First-principles data

[r2SCAN meta-GGA] Ca2Ni3RuP4 (P-4m2): Ca-site V_zz = -0.29 ×10²¹ V/m², quadrupole asymmetry parameter for calcium = 0.43, magnitude of the Ca quadrupole coupling constant = 0.286 MHz, maximum calcium nuclear quadrupole resonance (NQR) frequency = 0.060 MHz, Ru-site V_zz = -3.41 ×10²¹ V/m², quadrupole asymmetry parameter for ruthenium = 0.00
[r2SCAN meta-GGA] V2Mo13 (P-1): V-site V_zz = 0.19 ×10²¹ V/m², quadrupole asymmetry parameter for vanadium = 0.62, magnitude of the V quadrupole coupling constant = 0.243 MHz, maximum vanadium nuclear quadrupole resonance (NQR) frequency = 0.050 MHz
[r2SCAN+rVV10] KCuThSeS2 (Cmcm): Se-site V_zz = 9.40 ×10²¹ V/m², quadrupole asymmetry parameter for selenium = 0.84, S-site V_zz = 5.59 ×10²¹ V/m², quadrupole asymmetry parameter for sulfur = 0.03, magnitude of the S quadrupole coupling constant = 9.39 MHz, maximum sulfur nuclear quadrupole resonance (NQR) frequency = 4.69 MHz
[r2SCAN meta-GGA] BaCuN (P4_2/mmc): Ba-site V_zz = -24.3 ×10²¹ V/m², quadrupole asymmetry parameter for barium = 0.00, magnitude of the Ba quadrupole coupling constant = 138 MHz, maximum barium nuclear quadrupole resonance (NQR) frequency = 69.2 MHz, Cu-site V_zz = -8.42 ×10²¹ V/m², quadrupole asymmetry parameter for copper = 0.31
[r2SCAN meta-GGA] LiNbO3 (Pbcm): Nb-site V_zz = 2.62 ×10²¹ V/m², quadrupole asymmetry parameter for niobium = 0.53, magnitude of the Nb quadrupole coupling constant = 20.3 MHz, maximum niobium nuclear quadrupole resonance (NQR) frequency = 3.30 MHz [experimental value: LiNbO3 (R3c): quadrupole coupling = 22.02 MHz (for Nb, for ⁹³Nb)]
[r2SCAN meta-GGA] Y3O2F5 (Pnma): O-site V_zz = -0.76 ×10²¹ V/m², quadrupole asymmetry parameter for oxygen = 0.65, magnitude of the O quadrupole coupling constant = 0.468 MHz, maximum oxygen nuclear quadrupole resonance (NQR) frequency = 0.131 MHz
[r2SCAN+rVV10] C12H6O2Br4 (C2): O-site V_zz = 15.3 ×10²¹ V/m², quadrupole asymmetry parameter for oxygen = 0.76, magnitude of the O quadrupole coupling constant = 9.48 MHz, maximum oxygen nuclear quadrupole resonance (NQR) frequency = 2.61 MHz
[r2SCAN meta-GGA] Sc4Pd3Al (P4/mmm): Al-site V_zz = -0.90 ×10²¹ V/m², quadrupole asymmetry parameter for aluminum = 0.00, magnitude of the Al quadrupole coupling constant = 3.21 MHz, maximum aluminum nuclear quadrupole resonance (NQR) frequency = 0.962 MHz
[r2SCAN meta-GGA] Au3InSb (Cmcm): In-site V_zz = 1.90 ×10²¹ V/m², quadrupole asymmetry parameter for indium = 0.10, magnitude of the In quadrupole coupling constant = 35.5 MHz, maximum indium nuclear quadrupole resonance (NQR) frequency = 5.91 MHz, Sb-site V_zz = 12.6 ×10²¹ V/m², quadrupole asymmetry parameter for antimony = 0.83
[r2SCAN meta-GGA] MnCo5Pt6 (P2/m): Mn-site V_zz = -1.27 ×10²¹ V/m², magnitude of the Mn quadrupole coupling constant = 10.1 MHz, maximum manganese nuclear quadrupole resonance (NQR) frequency = 3.03 MHz
[r2SCAN meta-GGA] Sc6CrTe2 (P-62m): Cr-site V_zz = 2.75 ×10²¹ V/m², quadrupole asymmetry parameter for chromium = 0.00, magnitude of the Cr quadrupole coupling constant = 9.97 MHz, maximum chromium nuclear quadrupole resonance (NQR) frequency = 4.98 MHz, Te-site V_zz = -4.14 ×10²¹ V/m², quadrupole asymmetry parameter for tellurium = 0.00
[r2SCAN meta-GGA] Y2Zn16In (R3m): In-site V_zz = -10.6 ×10²¹ V/m², quadrupole asymmetry parameter for indium = 0.00, magnitude of the In quadrupole coupling constant = 198 MHz, maximum indium nuclear quadrupole resonance (NQR) frequency = 32.9 MHz
[r2SCAN+rVV10] C10H13BrN2O4 (P2_1): Br-site V_zz = -4.14 ×10²¹ V/m², quadrupole asymmetry parameter for bromine = 0.58, magnitude of the Br quadrupole coupling constant = 30.9 MHz, maximum bromine nuclear quadrupole resonance (NQR) frequency = 16.3 MHz
[r2SCAN+rVV10] La2Sn3Bi3 (Pmmm): La-site V_zz = -2.55 ×10²¹ V/m², quadrupole asymmetry parameter for lanthanum = 0.47, magnitude of the La quadrupole coupling constant = 12.7 MHz, maximum lanthanum nuclear quadrupole resonance (NQR) frequency = 2.66 MHz
[r2SCAN meta-GGA] Ti5Ir4Cu (P4/mmm): Cu-site V_zz = 1.51 ×10²¹ V/m², quadrupole asymmetry parameter for copper = 0.00, magnitude of the Cu quadrupole coupling constant = 8.02 MHz, maximum copper nuclear quadrupole resonance (NQR) frequency = 4.01 MHz
[r2SCAN meta-GGA] NaAlH3BP2O10 (C2/c): Na-site V_zz = 0.47 ×10²¹ V/m², quadrupole asymmetry parameter for sodium = 0.40, magnitude of the Na quadrupole coupling constant = 1.19 MHz, maximum sodium nuclear quadrupole resonance (NQR) frequency = 0.609 MHz, Al-site V_zz = -0.88 ×10²¹ V/m², quadrupole asymmetry parameter for aluminum = 0.54
[r2SCAN+rVV10] FrCoAmSe3 (Cmcm): Fr-site V_zz = 14.4 ×10²¹ V/m², quadrupole asymmetry parameter for francium = 0.90, Co-site V_zz = 2.38 ×10²¹ V/m², quadrupole asymmetry parameter for cobalt = 0.91, magnitude of the Co quadrupole coupling constant = 24.2 MHz, maximum cobalt nuclear quadrupole resonance (NQR) frequency = 4.72 MHz
[r2SCAN meta-GGA] Ag2In8Ga3 (Cmmm): Ag-site V_zz = 1.14 ×10²¹ V/m², quadrupole asymmetry parameter for silver = 0.74
[r2SCAN meta-GGA] CaAl2S4 (Cccm): Ca-site V_zz = 1.31 ×10²¹ V/m², quadrupole asymmetry parameter for calcium = 0.64, magnitude of the Ca quadrupole coupling constant = 1.29 MHz, maximum calcium nuclear quadrupole resonance (NQR) frequency = 0.265 MHz, Al-site V_zz = -1.39 ×10²¹ V/m², quadrupole asymmetry parameter for aluminum = 0.33
[r2SCAN meta-GGA] CoRh6Ir5 (Immm): Co-site V_zz = -1.93 ×10²¹ V/m², magnitude of the Co quadrupole coupling constant = 19.6 MHz, maximum cobalt nuclear quadrupole resonance (NQR) frequency = 4.18 MHz
[r2SCAN meta-GGA] Li4PtSiO6 (C2): Si-site V_zz = -0.63 ×10²¹ V/m², quadrupole asymmetry parameter for silicon = 0.90
[r2SCAN meta-GGA] HfCoP (Pnma): Hf-site V_zz = -9.13 ×10²¹ V/m², quadrupole asymmetry parameter for hafnium = 0.24, magnitude of the Hf quadrupole coupling constant = 744 MHz, maximum hafnium nuclear quadrupole resonance (NQR) frequency = 159 MHz, Co-site V_zz = 1.94 ×10²¹ V/m², quadrupole asymmetry parameter for cobalt = 0.28
[r2SCAN+rVV10] LiPaSe3 (C2/c): Pa-site V_zz = 9.20 ×10²¹ V/m², quadrupole asymmetry parameter for protactinium = 0.58
[r2SCAN meta-GGA] MnNi2 (Cmcm): Mn-site V_zz = 0.32 ×10²¹ V/m², quadrupole asymmetry parameter for manganese = 0.00, magnitude of the Mn quadrupole coupling constant = 2.59 MHz, maximum manganese nuclear quadrupole resonance (NQR) frequency = 0.777 MHz